Simulation summary

* hexagonal Ni3PtCu3 [P63/m]: r²SCAN site moments (Ni) 0.68 μB, site moments (Pt) 0.30 μB
* orthorhombic BaSrMgAs2 [Cmc21], calculated at 600 K: r2SCAN+rVV10 lattice thermal conductivity within one 100 nm grain (a) 1.3 W/(m K), lattice thermal conductivity within one 100 nm grain (b) 0.71 W/(m K), lattice thermal conductivity within one 100 nm grain (c) 1.0 W/(m K)
* gamma-magnesium orthogermanate: mTASK mean electron mass 0.39 m_e
* C18H16O4 [P21]: r2SCAN+rVV10 energy above hull 195 meV/atom, cohesive energy 5.15 eV/atom, density 1.42 g/cm³
* monoclinic Ba(BF4)2 (barium tetrafluoroborate) [C2/m]: r²SCAN mean linear thermal expansion at 300 K 25.0 ppm/K, mean Gruneisen parameter at 300 K 1.24, thermal pressure at 300 K 2.8 MPa/K, zero point swelling 1.01 % of volume, volume at 300 K 12.95 Å³/atom, density at 300 K 3.63 g/cm³; vs expt.: volume 12.61 Å³/atom (200 K, diffraction)
* Sr2CaMoO6 [P21/c], (010) surface: r²SCAN surface energy 1.07 J/m2
* 2L-GaSnTe: r2SCAN+rVV10 normal stiffness 34.6 GPa/nm, shear stiffness 10.6 GPa/nm, gap between the layers' outermost nuclei 3.429 Å
* orthorhombic C4H14F5N2Sc [Ibam]: r2SCAN+rVV10 and r2SCAN strongest infrared line 3033 cm-1, strongest infrared line's intensity 2793 km/mol, total infrared intensity 9896 km/mol, highest polar longitudinal frequency 3492 cm-1
* La2O2(SO4) [C2/c], at 300 K: r²SCAN lattice thermal conductivity (a) 2.3 W/(m K), lattice thermal conductivity (b) 4.1 W/(m K), lattice thermal conductivity (c) 4.0 W/(m K)
* orthorhombic Sc5Ni4Ge4Si2 [Immm]: r²SCAN interband ε2 (3 eV) 15, interband ε2 (5 eV) 9.2
* trigonal YMgCu2Ga2 [P-3m1]: r²SCAN interband ε2 (3 eV) 11, interband ε2 (5 eV) 9.4
* LiVOsSn [F-43m]: optB88-vdW Poisson's ratio (Hill average) 0.356, longitudinal speed of sound in a polycrystal 4.771 km/s, transverse speed of sound in a polycrystal 2.257 km/s, elastic Debye temperature 306.3 K
* monoclinic Sr6Y2Al4O15 [C2], Si dopant on an Al site (Si_Al), crystallographic site 4c, frac. coords. [0.01, 0.5, 0.23]: HSE transition level above valence band (+1/-1) 5.28 eV, transition level below conduction band (+1/-1) 0.45 eV
* monoclinic Ba2PdRhO6 [C2/m]: HSE computed band gap 0.74 eV
* Y6Sb2Te3S [C2/m]: r2SCAN+rVV10 bulk modulus 68 GPa
* hexagonal ScZrCSe [P-6m2]: r²SCAN states at the Fermi level 0.48 per eV per atom
* rhombohedral La2Co15Cu2 [R-3m]: r²SCAN energy of formation 0.02 eV/atom
* tetragonal InPb [P4/mmm]: r²SCAN lowest optical phonon at the zone centre (negative if imaginary) 43.26 cm⁻¹
* ThAu2Al2 [P4/nmm]: r²SCAN resistivity at 300 K (a) 16 μΩ cm, resistivity at 300 K (c) 32 μΩ cm
* rhombohedral HfZrZn17 [R3m]: r²SCAN interband ε2 (3 eV) 29, interband ε2 (5 eV) 6.6
* tetragonal FeCu3Al4 [P4/mmm]: r²SCAN states at the Fermi level per eV per atom of its element (Fe 3d) 0.41, states at the Fermi level per eV per atom of its element (Cu 3d) 0.050, states at the Fermi level per eV per atom of its element (Al 3p) 0.15
* tetragonal MgCuIn2 [P4mm]: r²SCAN field gradient Vzz (Mg) 0.64 ×10²¹ V/m², field gradient's asymmetry (Mg) 0.00, quadrupole coupling size (Mg) 3.07 MHz, highest NQR line (Mg) 0.921 MHz, field gradient Vzz (Cu) 0.04 ×10²¹ V/m², field gradient's asymmetry (Cu) 0.00
* Pt4GaSi [P4/mmm]: HSE density of states within about 0.2 eV of the Fermi level 0.123 states/eV per atom, shear modulus (Hill average) 82.08 GPa, Young's modulus (Hill average) 218.1 GPa, elastic constant C11 325.7 GPa, elastic constant C12 182.5 GPa, elastic constant C13 136.1 GPa
* orthorhombic LuCoH3 [Cmcm]: r2SCAN+SOC orbital moments (spins along c, Co) 0.048 μB, orbital moments (spins along [3 −4 0], Co) 0.059 μB
* Ta2C [R-3m], (10-14) surface: r²SCAN surface energy 2.52 J/m2
* orthorhombic BaCu6Ge2S8 [Pbcm], vanadium dopant on a Cu site, Wyckoff 8e, x = 0.05, y = 0.0, z = 0.63: r2SCAN with HSE06 band edges (remark: further charges may be stable) emission width at 300 K (electron capture at charge +2) 0.27 eV
* orthorhombic Zr4ZnO2 [Cmcm]: r²SCAN interband ε2 (3 eV) 15, interband ε2 (5 eV) 6.8
* Ca4AsNSe [I4mm], (103) surface, ending in half a plane of Ca over Se and, on the other side, ending in half a plane of Ca over As: r²SCAN mean surface energy 0.92 J/m², mean tensile surface stress averaged over directions -0.1 N/m
* orthorhombic TlMnPuSe3 [Cmcm]: r2SCAN+rVV10 mean electron mass 9.30 m_e
* tetragonal TaCrPd6 [P4/mmm]: r²SCAN elastic constant (C11) 273 GPa, elastic constant (C12) 147 GPa, elastic constant (C13) 144 GPa, elastic constant (C33) 264 GPa, elastic constant (C44) 107 GPa, elastic constant (C66) 116 GPa
* SrRuIrS6 [P312]: PBEsol+DMFT largest lasting moment of a d shell in the paramagnet 0.084 μB, largest instantaneous moment of a d shell 1.374 μB, mass enhancement of the quasiparticles 1.037
* tetragonal SrCuFeB2 [I-4m2]: HSE density of states within about 0.2 eV of the Fermi level 0.311 states/eV per atom, spin polarisation near the Fermi level -8.20 %, largest spin moment on one atom 2.710 μB